[GGA-PBEsol] TiAu2 (space group P6/mmm): lowest q = 0 optical phonon frequency ν_opt (minus sign if imaginary) = 29.34 cm-1
[r²SCAN] Li4AgCl5 (space group R3m), -1% uniaxial strain along [1-100]: lowest q = 0 optical phonon frequency ν_opt (minus sign if imaginary) = 18.67 cm-1, average electronic part of the relative permittivity = 2.619, zero-frequency electronic refractive index (directional average) = 1.618
[GGA-PBEsol] Ga2AlAsSb2 (space group I-4m2): lowest q = 0 optical phonon frequency ν_opt (minus sign if imaginary) = 53.23 cm-1
[PET-OMat-S (machine-learned potential)] chromium monocarbide (space group Fm-3m), -1.6% biaxial strain in the (110) plane: lowest q = 0 optical phonon frequency ν_opt (minus sign if imaginary) = 412.8 cm-1
[PET-OMat-S (machine-learned potential)] Hf2Ti2CN3 (space group P4mm): lowest q = 0 optical phonon frequency ν_opt (minus sign if imaginary) = 109.4 cm-1
[HSE] BaAu2Ni (space group R-3m): lowest q = 0 optical phonon frequency ν_opt (minus sign if imaginary) = 53.45 cm-1
[r2SCAN+D3(BJ)] diantimony trisulfide (space group P2_1/c), +1.6% biaxial strain in the (010) plane, other dimensions held: lowest q = 0 optical phonon frequency ν_opt (minus sign if imaginary) = 26.85 cm-1
[GGA-PBEsol] Ti3TaCd2C2 (space group P3m1): lowest q = 0 optical phonon frequency ν_opt (minus sign if imaginary) = 55.80 cm-1
[r²SCAN] Ni3In2Ge (space group P6/mmm), -0.8% biaxial strain in the (11-20) plane: lowest q = 0 optical phonon frequency ν_opt (minus sign if imaginary) = -39.02 cm-1
[r²SCAN] InAl3PAs3 (space group Pmm2), -1% uniaxial strain along [010]: lowest q = 0 optical phonon frequency ν_opt (minus sign if imaginary) = 61.55 cm-1, average electronic part of the relative permittivity = 8.683, zero-frequency electronic refractive index (directional average) = 2.947
[GGA-PBEsol] cubic boron nitride, -1% uniaxial strain along [001]: lowest q = 0 optical phonon frequency ν_opt (minus sign if imaginary) = 1053 cm-1, average electronic part of the relative permittivity = 4.627, zero-frequency electronic refractive index (directional average) = 2.151, signed birefringence (n_ε − n_ω) = -0.013 [observed: unstrained BN (cubic, F-43m): refractive index = 2.12; unstrained BN (hexagonal layered (hBN), P63/mmc): size of the birefringence = 0.9 (single crystal, at 250 nm, optically negative, imaging spectroscopic ellipsometry); unstrained BN (zincblende, F-43m): electronic permittivity = 4.5]
[GGA-PBEsol] MgAgAs-type TiPtGe, +1.5% uniaxial strain along [110], other dimensions held: lowest q = 0 optical phonon frequency ν_opt (minus sign if imaginary) = 189.9 cm-1, average electronic part of the relative permittivity = 19.48, zero-frequency electronic refractive index (directional average) = 4.413